{"formula": "InAs/InAlAs (In content 68.75%) heterojunction on a (001) GaSb substrate", "xc": "HSE06 + SOC", "conduction band offset ΔE_c (positive if lower in InAs) [eV]": 0.393, "valence band offset ΔE_v (positive if lower in In0.6875Al0.3125As) [eV]": 0.0483, "calculated band gap E_g of InAs [eV]": 0.263, "calculated band gap E_g of In0.6875Al0.3125As [eV]": 0.704}
{"formula": "trigonal SeSn3Te2", "sg": "P-3m1, trigonal", "case": "(10-10) facet, outermost layer Sn (out of SnTe), subsurface Te (out of SnTe) and SnSe", "xc": "r2SCAN+rVV10", "change in distance of the outermost Sn atoms from the slab midplane on relaxation [Å]": -0.43}
{"formula": "(NH4)2CrF5·6H2O", "sg": "P-3c1", "xc": "r2SCAN+U+rVV10", "n-type DOS effective mass [m₀]": 13, "effective density of states at the conduction band edge at room temperature [per cm³]": 1.2e+21, "CB1–CB2 separation within the CBM spin channel [eV]": 0.00, "opposite-spin CB edge relative to the overall CB minimum [eV]": 0.40, "effective hole mass [m₀]": 15, "hole DOS effective mass [m₀]": 14}
{"formula": "trigonal Co4Ga2Nb3", "sg": "P-3m1, trigonal", "xc": "DFT-r2SCAN", "4d orbital population per Nb atom (occupied states)": 4.4, "occupied Nb 4d band centre relative to E_F [eV]": -2.82, "3d orbital population per Co atom (occupied states)": 7.8, "occupied Co 3d band centre relative to E_F [eV]": -2.39, "4s orbital population per Ga atom (occupied states)": 1.1, "occupied Ga 4s band centre relative to E_F [eV]": -7.76}
{"formula": "melt-quenched amorphous Si0.71Al0.29OxNy (N/(N+O) = 0.65)", "xc": "r2SCAN with HSE06's shift", "remark": "a learned potential made the glass", "calculated band gap energy by the Tauc method [eV]": 4.906, "refractive index at 633 nm": 1.870}
{"formula": "beta′-LiNiO4P", "experimental value": "LiNiO4P (Pnma): refractive index = 1.713 (single crystal, at 632.8 nm, greatest principal value, Brewster angle)", "xc": "r2SCAN+U and HSE06", "high-frequency dielectric constant": 3.06, "ε_ion": 5.31, "RI": 1.75, "birefringence Δn": 0.027, "sub-gap reflectivity R": 0.074, "electronic polarisability [Å³ per formula unit]": 6.50}
{"formula": "triclinic F5Mn6O7", "sg": "P1, triclinic", "xc": "r2SCAN+U shifted to the HSE06 gap", "long-wavelength limit of the optical refractive index n_∞": 2.10, "high-frequency dielectric constant": 4.43, "refractive index at 589 nm": 2.22, "optical birefringence (λ → ∞)": 0.370, "optical anisotropy Δn (589 nm)": 0.374, "Abbe number V_d": 11}
{"formula": "triclinic Br10RhY6", "sg": "P-1, triclinic", "xc": "r2SCAN+rVV10", "calculated bandgap energy [eV]": 0.1}
{"formula": "rhombohedral LaNiPdZn", "sg": "R3m, rhombohedral", "xc": "DFT-r2SCAN", "plasma frequency ω_p [eV]": 4.14, "RMS Fermi velocity [×10⁵ m/s]": 4.95, "ρ_0λ product [×10⁻¹⁶ Ω m²]": 15.3, "minimum plasma frequency [eV]": 3.09, "maximum plasma energy ħω_p [eV]": 4.58, "best-axis ρλ [×10⁻¹⁶ Ω m²]": 13.0}
{"formula": "triclinic Na3BiO(OH)4·2H2O", "sg": "P-1, triclinic", "xc": "DD-r2SCANH with spin-orbit coupling", "calculated bandgap energy [eV]": 6.9}
{"formula": "monoclinic Se2TeZn3", "sg": "Cc, monoclinic", "case": "Te_Zn, 4a site at (0.03, 0.41, 0.02)", "xc": "DD-RSH-CAM", "trap level E_t − E_v (+/2+) [eV]": 0.53, "trap depth E_c − E_t (+/2+) [eV]": 2.28, "trap level E_t − E_v (0/+) [eV]": 1.20, "trap depth E_c − E_t (0/+) [eV]": 1.61, "trap level E_t − E_v (−/0) [eV]": 1.87, "trap depth E_c − E_t (−/0) [eV]": 0.94}
{"formula": "rhombohedral H12K2N6Sn", "sg": "R-3, rhombohedral", "case": "Sb_Sn, at the chemical potentials of the host's decomposition phases", "xc": "r2SCAN with HSE06 band edges", "formation energy E_f of the defect with charge +1 for a Fermi level at the top of the valence band [eV]": -0.80, "formation energy E_f of the defect with charge -1 for a Fermi level at the top of the valence band [eV]": 5.62}